formula, space group, case, experiment, method, result
TiSnPb2O6, Amm2, -, -, MACE-MPA-0 (machine-learned potential), lowest zone-center optical phonon frequency (negative if imaginary) -69.64 cm⁻¹
SiN (silicon mononitride), Cmc21, -, -, "r²SCAN, with polar phonons by Feynman's polaron", Fröhlich polaron mass for electrons 0.760 mₑ; large-polaron mass m_pol (holes) 0.711 mₑ
Al4P2S3, Cmc21, -, -, "a calculation of effective masses (r²SCAN on HSE06's structure, without spin-orbit coupling)", splitting between the spin-up and spin-down valence band maxima 0.00 eV
AlMn2ThGe, I4mm, "double counting: fixed, kelvin: 600", -, PBEsol+DMFT at 600 K with a fixed double counting, "proportion of states on the magnetic ions at the poorer edge of the DMFT band gap, defined as 0 if the gap is absent or set by a broad band 0.0 %"
B1 titanium carbide, -, -, volume = 10.13 Å³/atom (diffraction), PBE, mean atomic volume 10.2 Å3/atom
NiTi4H5, I-4m2, -, -, r²SCAN, mean atomic volume 8.9 Å3/atom
Zr5Cu3Te12, P-3m1, -, -, r²SCAN, ΔEf -0.81 eV per atom
Tl2Ag2TeS, P21/m, -, -, r²SCAN+rVV10, compression modulus 48 GPa